Simulation summary

| compound | space group | theory | mean atomic volume [Å³/atom] | measured |
|---|---|---|---|---|
| Cd$_{3}$LiCsO$_{4}$ | Cm, #8 | DFT (r2SCAN) | 16.0 | - |
| Co$_{3}$Ir$_{3}$W$_{2}$ | Pm, #6 | DFT (r2SCAN) | 13.3 | - |
| In$_{4}$Y$_{2}$Ba$_{6}$O$_{15}$ | P2/c, #13 | DFT (r2SCAN) | 17.4 | - |
| BiBaO$_{2}$Cl | I4mm, #107 | DFT-PBEsol | 21.1 | - |
| AlIr$_{2}$VY | I-4m2, #119 | HSEsol | 17.3 | - |
| Hf$_{2}$SnSiO$_{8}$ | Immm, #71 | SevenNet-l3i5 (machine-learned potential) | 11.5 | - |
| Na2Ta3S8 | C2/m | DFT (r2SCAN) | 22.6 | - |
| Au$_{3}$K$_{3}$Sb$_{2}$ | R-3m, #166 | r²SCAN+rVV10 | 29.4 | volume = 29.83 Å³/atom (diffraction) |
| SnCdCu$_{2}$S$_{2}$Se$_{2}$ | C2, #5 | PET-MAD-S 1.6 (machine-learned potential) | 22.8 | - |
| CuAu5Bi | P4/mmm | DFT (r2SCAN) | 19.6 | - |
| U$_{2}$RbSe$_{5}$ | Immm, #71 | r²SCAN+rVV10 | 28.3 | - |
| ε-Cu$_{15}$Si$_{4}$ | - | DFT (r2SCAN) | 11.7 | volume = 11.99 Å³/atom (diffraction) |